Simulation summary

SrFe2Cl8 (space group C2/c, No. 15) by r2SCAN+U+rVV10 -> ΔHf -1.49 eV atom⁻¹
C12H22Er2O23 (space group P1, No. 1) by r2SCAN+rVV10 -> stiffness coefficient c11 83.9 GPa, stiffness coefficient c12 33.6 GPa, stiffness coefficient c13 22.7 GPa, stiffness coefficient c22 66.4 GPa, stiffness coefficient c23 26.3 GPa, stiffness coefficient c33 59.8 GPa
NiSi on InAlAs2(110) by r2SCAN with HSE06 band edges (remark: this method failed a lab check: a barrier's change between two contacts on one III–V crystal; this method failed a lab check: a barrier's change between two nitrides or other such compounds on Si or Ge) -> n-type Schottky barrier 0.38 eV, p-type Schottky barrier 0.98 eV
NaTi2SbO6 (space group P4mm) by DFT (r2SCAN) -> O 2p electron count per atom (filled states) 4.9, occupied O 2p band center relative to the valence band maximum -3.24 eV
C13H15ClN2O (space group P21, No. 4) by r2SCAN+rVV10 -> Pugh's ratio B/G 2.07, longitudinal wave velocity 3.95 km s⁻¹, transverse sound velocity 2.14 km s⁻¹, Debye sound velocity vD 2.39 km s⁻¹, Debye temperature (ΘD) 343 K, minimum lattice thermal conductivity κ_min 1.1 W/m-K
BaSeS2 (space group P-421m, No. 113) by r2SCAN+rVV10 -> root-mean-square displacement of barium along the c axis at 298 K 0.096 angstrom, rms thermal displacement of Ba atoms normal to the c axis at 298 K 0.111 angstrom, root-mean-square displacement of selenium along the c axis at 298 K 0.106 angstrom, rms thermal displacement of Se atoms normal to the c axis at 298 K 0.100 angstrom, root-mean-square displacement of sulfur along the c axis at 298 K 0.115 angstrom, rms thermal displacement of S atoms normal to the c axis at 298 K 0.103 angstrom
CdSiAsP (space group Cc, No. 9) by DFT (r2SCAN) -> static dielectric constant 13.0
LaSn2Sb (space group P4/mmm, No. 123) by r2SCAN+SOC -> ΔHf -0.60 eV atom⁻¹
Ta5Nb2Co6 (space group R-3m, No. 166) by DFT (r2SCAN) -> magnitude of CQ(Co) 17.8 MHz, max. NQR freq. (Co) 3.77 MHz
BaZn2As2 (space group P-3m1, No. 164), +2% biaxial strain in the (0001) plane by DFT-LDA -> volume 23.5 A^3/atom [measured: unstrained BaZn2As2 (Pnma): volume = 23.19 Å³/atom (diffraction)]
SrCa(CO3)2 (space group Pmc21, No. 26) by DFT (r2SCAN) -> stiffness coefficient c44 29.7 GPa, stiffness coefficient c55 32.5 GPa, stiffness coefficient c66 19.2 GPa
LaRh2Al5 (space group Immm, No. 71) by DFT (r2SCAN) -> density of states at the Fermi level 0.42 per eV per atom
Sr3Ir2H12 (space group P-3m1, No. 164) by r2SCAN shifted to the HSE06 gap -> refractive index n (λ → ∞) 1.99, high-frequency dielectric constant ε∞ 3.95, refractive index at 589 nm 2.04, long-wavelength birefringence 0.004, birefringence at 589 nm 0.006, V-number 29
PrPdSb(0001) (space group P63/mmc, No. 194) by DFT (r2SCAN) -> γ_surf 1.19 J/m^2
BiMn2O5 (space group Pbam, No. 55) by rVV10 -> elastic constant C33 269 GPa, elastic constant C44 76.6 GPa, elastic constant C66 66.6 GPa
AuSe6Br2 (space group P-1, No. 2) by r2SCAN+rVV10 -> ΔE_hull 27 meV atom⁻¹, cohesive energy of the solid 2.61 eV atom⁻¹, crystal density 5.65 g cm⁻³, DFT+SOC formation energy -0.053 eV atom⁻¹